Simulation summary

With r2SCAN+rVV10, we obtain for LaMnSnH (No. 129) a ΔHf of -0.69 eV/atom.
With r2SCAN+rVV10, we obtain for InF (Cmcm) a ΔHf of -1.78 eV/atom.
Calculations on TcCl4 (No. 13) with r2SCAN+rVV10 yield a ΔHf of -1.04 eV/atom.
Calculations on HfZr2C3 (No. 139) with PET-OMAD-S (machine-learned potential) yield a ΔHf of -0.96 eV/atom.
Calculations on Cs3NiO2(O2)2 (No. 2) with r2SCAN+U yield a ΔHf of -1.10 eV/atom.
With DFT-r2SCAN, we obtain for defect chalcopyrite CdAl2Te4 (I-4) a ΔHf of -0.59 eV/atom.
Calculations on Na4Ni5O10 (No. 12) with r2SCAN+U yield a ΔHf of -1.27 eV/atom.
Calculations on LiFeSiO4 (Imma) with DFT-r2SCAN yield a ΔHf of -2.34 eV/atom.
With DFT-r2SCAN, we obtain for CO2-V a ΔHf of -1.00 eV/atom.
With r2SCAN+rVV10, we obtain for CsZnSbTe3 (No. 63) a ΔHf of -0.62 eV/atom.
Calculations on Mg6Pd (I4/mmm) with DFT-PBE yield a ΔHf of -0.21 eV/atom. Experiment gives Mg6Pd (Mg6Pd intermetallic, F-43m) a formation enthalpy of -196 kJ/mol, or -0.2902 eV/atom (298 K, solution calorimetry in liquid Al).
With DFT-PBEsol, we obtain for A15 Mo3Si a ΔHf of -0.37 eV/atom. Experimentally, it has a formation enthalpy of -118.4 kJ/mol (298 K, thermochemical tables).
Calculations on AuCu3-type YIn3 (No. 221) with DFT-PBEsol yield a ΔHf of -0.49 eV/atom.
With DFT-r2SCAN, we obtain for NaRhS2 (No. 166) a ΔHf of -0.93 eV/atom.
Calculations on VNb2N3 (No. 187) with DFT-r2SCAN yield a ΔHf of -1.28 eV/atom.
With r2SCANh, we obtain for Ag3PS4 (No. 217) a ΔHf of -0.20 eV/atom.
With r2SCAN+U, we obtain for LiMn2BO6 (No. 43) a ΔHf of -2.04 eV/atom.
With DFT-PBE, we obtain for Rb3TlSn4 (No. 40) a ΔHf of -0.24 eV/atom.
With DFT-PBEsol, we obtain for SrBe2Ge2 (No. 139) a ΔHf of -0.28 eV/atom.
Calculations on K2BaGe2Te2O12 (No. 147) with HSE06+D3 yield a ΔHf of -1.69 eV/atom.
With r2SCAN+rVV10, we obtain for BiRhTe (P3m1) a ΔHf of -0.24 eV/atom.
Calculations on RbH (No. 221) with DFT-HSE06 yield a ΔHf of -0.12 eV/atom. In experiments on RbH (Fm-3m), the formation enthalpy is -54.4 kJ/mol (298 K).
With DFT-r2SCAN, we obtain for NaNi2O4 (No. 10) a ΔHf of -1.25 eV/atom.
Calculations on Eu2AlTaO6 (I4/m) with DFT-PBE yield a ΔHf of -3.02 eV/atom.
Calculations on AgUF6 (No. 132) with DFT-r2SCAN yield a ΔHf of -3.17 eV/atom.
Calculations on K2MgSc2S5 (No. 156) with r2SCAN+rVV10 yield a ΔHf of -1.96 eV/atom.
With DFT-PBEsol, we obtain for L21 MgNi2Sn a ΔHf of -0.29 eV/atom.
Calculations on CaAg2Tl (Fm-3m) with DFT-r2SCAN yield a ΔHf of -0.21 eV/atom.
With DFT-r2SCAN, we obtain for LiMn2Al (No. 225) a ΔHf of -0.13 eV/atom.
With DFT-r2SCAN, we obtain for Co5Ga3 (Immm) a ΔHf of -0.11 eV/atom.
Calculations on PaCuP2 (No. 156) with DFT-r2SCAN yield a ΔHf of -0.77 eV/atom.
With DFT (LDA), we obtain for Cd2MgS3 (No. 119) (remark: doubtful: it includes the strain energy of another functional's geometry) a ΔHf of -0.96 eV/atom.